DFT results

formula & space group & system & theory & remark & result & experimental value \\
\hline
Ga2GeS & I-42d & - & DFT-r2SCAN & signs depend on the cell's orientation & ions' part of the Pockels coefficient (r63) 0.31 pm/V; ions' part of the Pockels coefficient (r41) -0.02 pm/V & - \\
Cl$_3$FeTl & #12 & - & r²SCAN+U+rVV10 shifted to the HSE06 gap & - & refractive index at long wavelengths 1.89; electronic permittivity 3.58; refractive index at 589 nm 1.94; birefringence at long wavelengths 0.051; birefringence at 589 nm 0.057; Abbe number 26 & - \\
Zr3Ta5Si8 & Pm & - & DFT (LDA) & - & density of states within about 0.4 eV of the Fermi level 0.488 states/eV per atom & - \\
KNiPaS$_3$ & #63 & - & DFT-r2SCAN & - & quadrupole coupling size (Ni) 7.77 MHz; highest NQR line (Ni) 3.90 MHz & - \\
Ba$_2$LaO$_6$Sb & #148 & Zr$_{La}$, defect formation energy minimized over growth conditions & r²SCAN with HSE06 band edges & further charges may be stable & formation energy with Fermi level at valence band top (charge +1) -2.70 eV; formation energy with Fermi level at valence band top (charge -1) 5.95 eV; formation energy with Fermi level at valence band top (charge -2) 10.88 eV; formation energy with Fermi level at valence band top (charge -3) 14.70 eV & - \\
ML HfSe$_2$/Sn(101) & - & - & r²SCAN+rVV10 & - & unrelaxed work of separation 0.389 J/m²; spacing 3.093 Å; work function of the contact 4.169 eV; change of vacuum level on adding the sheet 0.759 eV & - \\
AgBr$_6$CuIr & #146 & +2.4% biaxial strain parallel to (0001), zero out-of-plane strain & HSE06+D3(BJ) & - & largest spin moment on one atom 0.347 μB & - \\
ordered Al$_{0.6}$Ga$_{0.4}$N & #119 & - & DFT-HSE06 & - & calculated band gap 4.26 eV & Al0.6Ga0.4N (alloy, P63mc): band gap = 5.0 eV (film, 10 K, band-edge photoluminescence peak) \\